Computed values

[r2SCAN+rVV10, harmonic, at constant volume] half-Heusler ScPtSb (F-43m, no. 216): lattice specific heat at 298 K in the harmonic approximation (r2SCAN) = 70.5 J/(mol K)
[PBEsol] fcc calcium (Ca) (Fm-3m, no. 225): mean linear thermal expansivity at 300 K = 20.24 ppm/K, heat-capacity-weighted average of the mode Grüneisen parameters at 300 K = 1.064, heat capacity Cp at 300 K = 25.61 J/(mol K), entropy at 298.15 K = 42.20 J/(mol K); vs experimental value: linear thermal expansion coefficient 22 10⁻⁶/K (below 300 C), Grüneisen parameter 1.16 (from cV/beta extrapolated to 0 K), heat capacity 25 J/(mol K) (fcc), standard entropy 41.6 J/(mol K) (298.15 K, evaluated compilation)
[PBEsol] SrGa₂ (strontium digallide) (P6/mmm, no. 191): entropy at 298.15 K = 122.97 J/(mol K)
[PET-OMAD-S (machine-learned potential)] cubic zirconium carbide (ZrC), under 8 GPa pressure: mean linear thermal expansivity at 300 K = 5.852 ppm/K, heat-capacity-weighted average of the mode Grüneisen parameters at 300 K = 1.655, heat capacity Cp at 300 K = 37.48 J/(mol K), entropy at 298.15 K = 32.80 J/(mol K); vs experimental value: ZrC (B1, Fm-3m) at ambient pressure: heat capacity 37.8 J/(mol K); ZrC (Fm-3m) at ambient pressure: linear thermal expansion coefficient 7 10⁻⁶/K (ceramic), standard entropy 33.32 J/(mol K) (298 K)
[r2SCAN+rVV10, harmonic, at constant volume] NaAuSe (Pnma, no. 62), element: Na: lattice specific heat at 298 K in the harmonic approximation (r2SCAN) = 72.3 J/(mol K)
[a learned potential, harmonic, on a structure that the potential relaxed and DFT didn't] BaBiTeS₂ (C2, no. 5): first phononic band gap edge ratio from a machine-learned interatomic potential (upper/lower, 1 when there is no gap) = 1.05, zero-point energy from a machine-learned potential = 24.6 meV/atom, S_vib (298 K, MLIP) = 210.0 J/(mol K)
[PET-OMAD-S (machine-learned potential)] CaTl₃ (Pm-3m, no. 221): lowest optical-branch frequency at the BZ center (negative for an imaginary mode) = 51.98 1/cm, mean linear thermal expansivity at 300 K = 30.27 ppm/K, heat-capacity-weighted average of the mode Grüneisen parameters at 300 K = 2.226, heat capacity Cp at 300 K = 104.40 J/(mol K), entropy at 298.15 K = 218.36 J/(mol K)
[PET-OMAD-S (machine-learned potential)] YVO4 (I41/amd): lowest optical-branch frequency at the BZ center (negative for an imaginary mode) = 106.6 1/cm, mean linear thermal expansivity at 300 K = 4.028 ppm/K, heat-capacity-weighted average of the mode Grüneisen parameters at 300 K = 0.673, heat capacity Cp at 300 K = 112.26 J/(mol K), entropy at 298.15 K = 116.22 J/(mol K); vs experimental value: linear thermal expansion coefficient 7.3 10⁻⁶/K, heat capacity 115 J/(mol K) (zircon, 298 K)
[PBEsol, harmonic, at constant volume] Li₄TcO₅ (I4/m, no. 87): harmonic lattice specific heat at 298 K computed with the PBEsol functional = 187 J/(mol K)
[PBEsol] ordered K₂Se₀.₇₅S₀.₂₅ (Pm-3m, no. 221): mean linear thermal expansivity at 300 K = 26.22 ppm/K, heat-capacity-weighted average of the mode Grüneisen parameters at 300 K = 1.291, heat capacity Cp at 300 K = 75.21 J/(mol K), entropy at 298.15 K = 128.52 J/(mol K), average ε∞ = 3.315, zero-frequency electronic refractive index (directional average) = 1.821
[r2SCAN+rVV10, harmonic, at constant volume] AcSBr (R-3m, no. 166): lattice specific heat at 298 K in the harmonic approximation (r2SCAN) = 71.7 J/(mol K)
[PBEsol, quasi-harmonic to first order, at constant pressure, with the electrons' part, if any] CoPS (cobalt phosphosulfide) (Pca2₁, no. 29): constant-pressure heat capacity at 300 K calculated with PBEsol = 61.2 J/(mol K)
[PET-OMAD-S (machine-learned potential)] L12 ScGa₃: lowest optical-branch frequency at the BZ center (negative for an imaginary mode) = 123.8 1/cm, mean linear thermal expansivity at 300 K = 18.90 ppm/K, heat-capacity-weighted average of the mode Grüneisen parameters at 300 K = 1.847, heat capacity Cp at 300 K = 98.16 J/(mol K), entropy at 298.15 K = 142.68 J/(mol K)
[PBEsol] AlB2-type tantalum diboride (TaB2): mean linear thermal expansivity at 300 K = 6.093 ppm/K, heat-capacity-weighted average of the mode Grüneisen parameters at 300 K = 1.912, heat capacity Cp at 300 K = 50.34 J/(mol K), entropy at 298.15 K = 47.61 J/(mol K); vs experimental value: linear thermal expansion coefficient 8.5 10⁻⁶/K (mean coefficient, dilatometry), heat capacity 48.12 J/(mol K) (AlB2 type), standard entropy 44.4 J/(mol K) (298 K)
[PET-OMAD-S (machine-learned potential)] chalcopyrite silver aluminum telluride (AgAlTe2): lowest optical-branch frequency at the BZ center (negative for an imaginary mode) = 30.57 1/cm, mean linear thermal expansivity at 300 K = 5.990 ppm/K, heat-capacity-weighted average of the mode Grüneisen parameters at 300 K = 0.652, heat capacity Cp at 300 K = 94.76 J/(mol K), entropy at 298.15 K = 167.36 J/(mol K)
[r2SCAN, quasi-harmonic to first order, at constant pressure] Zr₂BN (Cmcm, no. 63): constant-pressure heat capacity Cp at 300 K computed with the r2SCAN functional = 78.4 J/(mol K)
[PBEsol] L10 TiGa: lowest optical-branch frequency at the BZ center (negative for an imaginary mode) = 199.8 1/cm, mean linear thermal expansivity at 300 K = 11.18 ppm/K, heat-capacity-weighted average of the mode Grüneisen parameters at 300 K = 1.661, heat capacity Cp at 300 K = 47.96 J/(mol K), entropy at 298.15 K = 58.78 J/(mol K)
[PBEsol] antifluorite lithium selenide (Li2Se) (Fm-3m, no. 225): mean linear thermal expansivity at 300 K = 23.22 ppm/K, heat-capacity-weighted average of the mode Grüneisen parameters at 300 K = 1.201, heat capacity Cp at 300 K = 66.75 J/(mol K), entropy at 298.15 K = 75.06 J/(mol K); vs experimental value: heat capacity 71.47 J/(mol K) (298.15 K), standard entropy 71.2 J/(mol K) (298 K)
[PBEsol, harmonic] Sm₂Au₂Cd (P4/mbm, no. 127): PBEsol vibrational entropy S_vib at 298 K = 246.5 J/(mol K), PBEsol-calculated frequency of the lowest-lying cell-doubling phonon (negative for an unstable mode) = 25 1/cm, ω_max(Γ) (PBEsol, no NAC) = 142 1/cm, PBEsol mean phonon frequency ⟨ω⟩ = 85 1/cm, phonon zero-point energy (ZPE) with the PBEsol functional = 15.8 meV/atom, ω_upper/ω_lower for the first phonon band gap (PBEsol, 1 if none) = 1
[r2SCAN, harmonic] AgI (Fm-3m), element: Ag: r2SCAN first phonon gap ω_top/ω_bottom (no gap = 1) = 1, E_ZPE (r2SCAN) = 11.3 meV/atom, vibrational entropy S_vib at 298 K (r2SCAN) = 115.6 J/(mol K), lattice specific heat at 298 K in the harmonic approximation (r2SCAN) = 49.4 J/(mol K), Ag phonon band center from r2SCAN = 54 1/cm, r2SCAN rms vibrational amplitude of Ag per Cartesian direction at 298 K = 0.186 angstrom; vs experimental value: AgI (phase not stated): standard entropy 115.5 J/(mol K) (298 K); AgI (β, P63mc): heat capacity 56.8 J/(mol K) (single crystal)
[PBEsol, harmonic, at constant volume] Tl2AgCuS2 (Pccm), element: Cu: harmonic lattice specific heat at 298 K computed with the PBEsol functional = 145.2 J/(mol K)
[PET-MAD, harmonic (on a structure that the potential relaxed and DFT didn't)] SrTa2O6 (P63/mcm): first phononic band gap edge ratio from a machine-learned interatomic potential (upper/lower, 1 when there is no gap) = 1.12, zero-point energy from a machine-learned potential = 63.8 meV/atom, S_vib (298 K, MLIP) = 202.5 J/(mol K), harmonic heat capacity at 298 K by a learned potential = 172.8 J/(mol K)
[self-consistent phonons (a learned potential corrected by r2SCAN+rVV10, on DFT's structure as the potential relaxed it when warm)] Rb₂NaYSb₂ (P-4m2, no. 115), temperature: 300: SCPH phonon free energy at 300 K using a machine-learned potential corrected to r2SCAN = -63.5 meV/atom, SCPH vibrational entropy S_vib at 300 K (r2SCAN-corrected potential) = 275.4 J/(mol K), temperature above which the structure is dynamically stable by SCPH with a machine-learning potential corrected to r2SCAN = 0.0 K
[PET-OMAD-S (machine-learned potential)] ZnTe (zinc telluride) (F-43m, no. 216): mean linear thermal expansivity at 300 K = 8.115 ppm/K, heat-capacity-weighted average of the mode Grüneisen parameters at 300 K = 0.838, heat capacity Cp at 300 K = 48.34 J/(mol K), entropy at 298.15 K = 81.82 J/(mol K); vs experimental value: linear thermal expansion coefficient 8.5 10⁻⁶/K (zincblende, 300 K), Grüneisen parameter 0.07 (zincblende, low-temperature limit, from thermal expansion), heat capacity 50.2 J/(mol K) (300 K), standard entropy 79 J/(mol K) (zincblende, 298 K)